First-principles data

According to DFT-PBEsol, NbRh3 (Pm-3m) has a second-order elastic constant C33 of 448 GPa, a second-order elastic constant C44 of 203 GPa and a second-order elastic constant C66 of 203 GPa.

At the DFT-PBE level, MgCr2O4 (Cmcm) shows a second-order elastic constant C33 of 350 GPa, a second-order elastic constant C44 of 115 GPa and a second-order elastic constant C66 of 105 GPa.

According to r2SCAN+rVV10, Ti2PtS2Se4 (P3m1) has a second-order elastic constant C33 of 32.40 GPa, a second-order elastic constant C44 of 14.56 GPa and a polycrystalline Poisson's ratio ν (Hill average) of 0.227.

At the optB88-vdW level, PoAl2S4 (I4/m) shows a second-order elastic constant C33 of 102.8 GPa, a second-order elastic constant C44 of 21.66 GPa, a polycrystalline Poisson's ratio ν (Hill average) of 0.188, a polycrystalline longitudinal sound velocity of 3.981 km/s, a shear sound speed (polycrystalline) of 2.469 km/s and a θ_D^el of 281.8 K.

At the DFT-PBEsol level, NbMoN (P4/nmm) shows a second-order elastic constant C33 of 552.1 GPa, a second-order elastic constant C44 of 136.2 GPa, a polycrystalline Poisson's ratio ν (Hill average) of 0.265, a polycrystalline longitudinal sound velocity of 7.679 km/s, a shear sound speed (polycrystalline) of 4.345 km/s and a θ_D^el of 625.4 K.

At the HSE06+D3 level, rock-salt AgCl (Fm-3m) shows a second-order elastic constant C33 of 75.9 GPa, a second-order elastic constant C44 of 5.9 GPa and a second-order elastic constant C66 of 5.9 GPa. When AgCl (Fm-3m) is measured, the C44 is 6.892 GPa (single crystal, 20 K, ultrasonic).

At the DFT-PBEsol level, Sc4Ir3 (R-3m) shows a second-order elastic constant C33 of 191.5 GPa, a second-order elastic constant C44 of 62.22 GPa, a polycrystalline Poisson's ratio ν (Hill average) of 0.329, a polycrystalline longitudinal sound velocity of 4.626 km/s, a shear sound speed (polycrystalline) of 2.337 km/s and a θ_D^el of 296.7 K.

According to DFT-PBE, zircon-type YCrO4 has a second-order elastic constant C33 of 287 GPa, a second-order elastic constant C44 of 45.0 GPa and a second-order elastic constant C66 of 16.0 GPa.